Simulation summary

Compound	Symmetry	System	Method	Formation energy [eV per atom]	lab value
BaCuV2O7	Pnma, no. 62	-	r2SCAN+U	-2.38	-
Ti6Ir7Al16	Fm-3m	-	r²SCAN	-0.84	-
BaMgAgGe2	I4/mmm	random alloy	r²SCAN	-0.47	-
Li2PdGe	F-43m	-	r2SCAN+rVV10	-0.54	-
zinc-blende cadmium sulfide	F-43m, no. 216	-	MS2	-0.64	formation enthalpy -147.6 kJ/mol (powder, 298 K, oxide melt drop solution calorimetry)
Ba2NpTiS6	Fm-3m	-	r2SCAN+rVV10	-2.00	-
antiperovskite Ca3PbO	-	-	r²SCAN	-1.76	-
KAlTe2	I4/mcm	-	r²SCAN	-0.96	-